DFT results

[r²SCAN with HSE06 band edges] Sr2Hf3O8 in C2/m, interstitial H: ε(+/-) − E_v = 4.21 eV, E_c − ε(+/-) = 1.74 eV
[r2SCAN] Ba₂CuZn₆Al in R3̄m, rhombohedral: spectral extent of optical hyperbolicity = 0.00 eV, mean ε2 over 800–2500 nm (interband only, no Drude term) = 44
[r²SCAN+rVV10] Ba₄SiBr₄ in C2/m, monoclinic: ΔE_hull = 11 meV/atom, energy of cohesion = 4.04 eV atom⁻¹, mass per unit volume = 4.36 g cm⁻³
[r²SCAN+rVV10] BaP15 in P-1: interlayer d-spacing of the bulk = 11.38 Å, nearest atom-pair distance across the interlayer gap = 3.12 Å
[r2SCAN] Ti₃Ta₂Nb₇ in Immm, orthorhombic: abs. cross section per particle volume (small sphere in water, 400–700 nm) = 16 μm²/μm³, abs. cross section per particle volume (small sphere in water, 700–1350 nm) = 3.3 μm²/μm³
[r2SCAN] TeSeO₄ in Cc, monoclinic: incompressibility = 35 GPa
[optB88-vdW] MgO in P42/mnm: atomic volume = 12 A^3/atom [measured: MgO (Fm-3m): volume = 9.34 Å³/atom (diffraction)]
[r2SCAN] NdAsS in Pnma, orthorhombic: 44 component of the elastic stiffness tensor in Voigt notation = 83.7 GPa, 55 component of the elastic stiffness tensor in Voigt notation = 41.0 GPa, 66 component of the elastic stiffness tensor in Voigt notation = 41.5 GPa
[r²SCAN+rVV10] BaAuSbTe₃ in P2₁/m, monoclinic: magnitude of C_Q(Sb) = 85.7 MHz, highest nuclear quadrupole resonance frequency of antimony = 25.7 MHz
[r²SCAN+U] NiPtO₄ in Cmmm, orthorhombic: size of the spin moment per nickel atom with spin-orbit interaction included = 1.43 μ_B, size of the spin moment per platinum atom with spin-orbit interaction included = 0.41 μ_B
[r2SCAN] Pb₂MnF₁₁ in Ibam, orthorhombic: atomic volume = 14 A^3/atom
[r²SCAN+rVV10] CsP7 in Pbcm, at 300 K: single-grain lattice thermal conductivity κ_l (a axis, 100 nm grain) = 0.44 W/(m K), κ_L along b in a single 100 nm grain = 0.41 W/(m K), lattice thermal conductivity along the c axis within a single 100 nm grain = 2.0 W/(m K)
[PBEsol] Rb₂Co₂NiS₄ in Fmmm, orthorhombic: highest spin magnetic moment among all atomic sites = 0.898 μ_B
[r²SCAN+D3(BJ)-ATM+SOC] ZrWSn₂S₈ in C2/m, monoclinic: density of states within about 0.4 eV of the Fermi energy = 0.358 states/eV per atom
[r2SCAN] La₂Pt₄AuSi₃ in P4̄m2, tetragonal: La-5d N(E_F) per eV per La atom = 0.52, La-4f N(E_F) per eV per La atom = 0.063, Pt-5d N(E_F) per eV per Pt atom = 0.28, Au-5d N(E_F) per eV per Au atom = 0.12, Si-3p N(E_F) per eV per Si atom = 0.40
[r2SCAN] Sc₃MgC in P6₃/mmc, hexagonal: magnitude of C_Q(Mg) = 1.07 MHz, highest nuclear quadrupole resonance frequency of magnesium = 0.322 MHz, principal component of the electric field gradient at the carbon site = -0.72 ×10²¹ V/m², EFG asymmetry (C) = 0.00
[r2SCAN] ordered W₀.₇₅Mo₀.₂₅Cr in P4/mmm, tetragonal: Fermi-level DOS including spin-orbit effects = 0.44 per eV per atom
[r2SCAN] CaCu5Al7 in Imm2: unscreened Drude ħω_p = 5.23 eV, minimum unscreened plasma energy over polarizations = 4.79 eV, lowest bulk plasmon energy = 15.78 eV, quasi-static Q_LSPR (−ε_1/ε_2) at 633 nm = 0.08, opaque-surface solar absorptance α_sol = 34 %, luminous transmittance of a 10 nm thick film = 13 %
[r2SCAN] SrAuZn₂Ge in I4mm, tetragonal: incompressibility = 73 GPa
[r²SCAN+rVV10 with HSE06 band edges] P63/mmc InGaO3(11-20) on F-43m ZnSe(110): valence band discontinuity ΔE_v (positive if higher in InGaO₃) = -2.09 eV, conduction band discontinuity ΔE_c (positive if higher in InGaO₃) = -1.14 eV
[HSE06] Rb5UTe5 in C2/m: calculated E_g (direct) = 1.08 eV
[HSE06] Li₄FePtO₆ in C2, monoclinic: maximum absolute site-projected moment within Fe spheres = 3.65 μ_B, maximum absolute site-projected moment within O spheres = 0.13 μ_B
[r2SCAN] YTiGe₄ in Amm2, orthorhombic: R at λ = 450 nm = 53 %, R at λ = 550 nm = 53 %, R at λ = 633 nm = 52 %, R at λ = 650 nm = 52 %
[BEEF-vdW] Sc₂IrBiO₈ in Cmmm, orthorhombic, neutral F in an interstitial position, 24-atom supercell (remark: not the ground state): calculated E_gap (HOMO-LUMO) = 0.000 eV